DFT results

According to r2SCAN with HSE06 band edges, Pr_Na in RbNa2BO3 in Pmmn, no. 59 (remark: further charges may be stable) has a zero phonon line (hole capture at charge +1) of 3.56 eV, a relaxation energy (hole capture at charge +1) of 1.07 eV, a mean phonon energy (hole capture at charge +1) of 57 meV, a lower bound on the Huang Rhys factor (hole capture at charge +1) of 18.7, a classical barrier to nonradiative capture (hole capture at charge +1) of 1.45 eV and an emission peak if radiative (hole capture at charge +1) of 2.49 eV.

According to DFT (r2SCAN), BaNiNp2S4 in Cmcm, no. 63 has a site moments (Ni) of -0.15 μB and a site moments (Np) of 3.59 μB.

According to r2SCAN+U, BiFe2ScO6 in R3, no. 146 has a shear modulus of 70.4 GPa, a Young's modulus of 184 GPa, a Poisson ratio of 0.31, a density of 6.57 g/cm³, a hydrostatic bulk modulus of 156 GPa and a universal anisotropy index of 0.22.

According to r2SCAN+U+rVV10, KHg2MnCl8 in P-1, no. 2 has a field gradient Vzz (K) of -1.34 ×10²¹ V/m², a field gradient's asymmetry (K) of 0.59, a quadrupole coupling size (K) of 1.96 MHz and a highest NQR line (K) of 1.04 MHz.

According to r2SCAN+rVV10, a LaSeF(10-12)/SiC(110) (F-43m) junction has a work of separation of 1.52 J/m², a shortest distance across of 1.67 Å and an interface dipole of -1.90 eV.

At the HISS+SOC level, V2CSb in P63/mmc shows a density of states within about 0.2 eV of the Fermi level of 0.560 states/eV per atom.

At the r2SCAN+rVV10 level, Ba2Zn2Bi3 in Cmcm, no. 63 shows a resistivity times mean free path along worst axis of 402 ×10⁻¹⁶ Ω m².

At the DFT (r2SCAN) level, Nb2VB6 in P6/mmm shows an electrons per atom (filled shells, Nb 4d) of 4.1, a band centre from the Fermi level (filled shells, Nb 4d) of -4.63 eV, an electrons per atom (filled shells, V 3d) of 3.9, a band centre from the Fermi level (filled shells, V 3d) of -2.73 eV, an electrons per atom (filled shells, B 2p) of 2.5 and a band centre from the Fermi level (filled shells, B 2p) of -6.08 eV.

At the r2SCAN+rVV10 level, K3RaBr4 in P63/mmc, no. 194 shows a mean Bader basin volume (K) of 21.8 Å³, a mean Bader basin volume (Ra) of 42.5 Å³ and a mean Bader basin volume (Br) of 46.0 Å³.

At the r2SCAN+rVV10 and r2SCAN level, ScAs3S6 in P21/m, no. 11 shows a strongest infrared line of 242 cm-1, a strongest infrared line's intensity of 1222 km/mol, a total infrared intensity of 6262 km/mol and a highest polar longitudinal frequency of 393 cm-1.

According to DFT (PBEsol), KEuGeS4 in P21, no. 4 (remark: without LO-TO splitting) has a highest zone-center phonon frequency of 401 cm⁻¹.

At the r2SCAN+U+rVV10 level, CsNiMnCl6 in C2, no. 5 shows a hole mass (along a) of 7.8 m_e.

According to PET-OMAD-S (machine-learned potential), SrCaRhGa in R3m, no. 160 has a bulk modulus of 36 GPa.

According to r2SCAN+rVV10, amorphous C51H49 at 2.168 g/cm³ (remark: a learned potential made the glass; the glass is under strong stress) has a pressure of 24.1 GPa.

According to DFT (r2SCAN), Bi2ScO4Cl in P4/mmm has a mean Bader charge (Bi) of 1.89 e, a mean Bader charge (Sc) of 2.17 e, a mean Bader charge (O) of -1.29 e and a mean Bader charge (Cl) of -0.78 e.

As measured, SiO2 (C2/c) has a = 7.143, c = 12.36 Å (coesite, 296 K, monoclinic setting with gamma = 120 deg, X-ray diffraction, on the paper's own axes) and a density of 2270 kg/m³, or 2.27 g/cm³ (α tridymite). According to DFT (r2SCAN), coesite (SiO2) has a lattice constant a of 7.148 Å, a lattice constant b of 12.40 Å, a lattice constant c of 7.134 Å, a density of 2.903 g/cm³, a mean distance to the nearest neighbour of 1.611 Å and a β of the conventional cell of 119.6 °.

At the r2SCAN+rVV10 level, Sr2ZnSbP in Cmc21, no. 36 shows a hole mass (along a) of 0.11 m_e, a hole mass (along b) of 0.59 m_e and a hole mass (along c) of 0.67 m_e.

In experiments on RuAl (Pm-3m), the formation enthalpy is -109 kJ/mol, or -0.5649 eV/atom (calorimetry). At the rVV10 level, B2 RuAl shows a formation energy of -0.63 eV per atom.

At the DFT (r2SCAN) level, NdMnB4 in Pbam, no. 55 shows a shear modulus of 168 GPa and a Young's modulus of 379 GPa.

At the DFT (r2SCAN) level, BaPd3Ga2 in P6/mmm, no. 191 shows a states at the Fermi level per eV per atom of its element (Ba 5d) of 0.17, a states at the Fermi level per eV per atom of its element (Pd 4d) of 0.13, a states at the Fermi level per eV per atom of its element (Ga 4s) of 0.046 and a states at the Fermi level per eV per atom of its element (Ga 4p) of 0.28.

At the DFT (r2SCAN) level, Mn3V2O8 in Cmce, no. 64 shows a formation energy of -2.37 eV per atom.

According to DFT (r2SCAN), TaNbC2 in R-3m, no. 166 has a wavelength (dip in reflectance) of 430 nm and a reflectance (dip in reflectance) of 30 %.

According to DFT (r2SCAN), Na2CuAsSe2S2 in C2 has a shear modulus of 12 GPa and a Young's modulus of 31 GPa.

At the HSE06+D3 level, BaGa2SiS6 in P1, no. 1 shows a net magnetic moment of 0.00 μB per atom.

According to DFT (PBEsol), AgCuAl2Te4 in I-42m, no. 121 (remark: doubtful) has a static dielectric constant of 11.7.

According to r2SCAN+U, CrWF6 in R-3 (at 600 K) has a lattice thermal conductivity (a) of 3.8 W/(m K), a lattice thermal conductivity (b) of 3.8 W/(m K) and a lattice thermal conductivity (c) of 5.2 W/(m K).

According to DFT (r2SCAN), ZnO(000-1) with an YRh overlayer has an interface energy of -3.05 J/m².

At the DFT (PBEsol) level, Hf_Ta^{0} (site 5 of 5) in HfTa7C8 in P2/m, no. 10 (32-atom supercell, referenced to the pure elements) shows a formation energy of -0.76 eV.

According to DD-RSH-CAM, Ta_i in C-type Sc2O3 has an emission width at 300 K (electron capture at charge +5) of 0.73 eV.

According to r2SCAN+rVV10, a Cu3Al(100)/triclinic HfZrO4(101) [baddeleyite (-101)] junction (remark: this method failed a lab check: work of separation) has a work of separation of 1.31 J/m².

According to r2SCAN+rVV10, HfTeS4 in C2/m has a nearest neighbours (Hf–S) of 2.56 Å and a nearest neighbours (Te–S) of 2.64 Å.

According to DFT (r2SCAN), CaAgGa3 in Cmcm, no. 63 has a resistivity times mean free path along worst axis of 16.9 ×10⁻¹⁶ Ω m².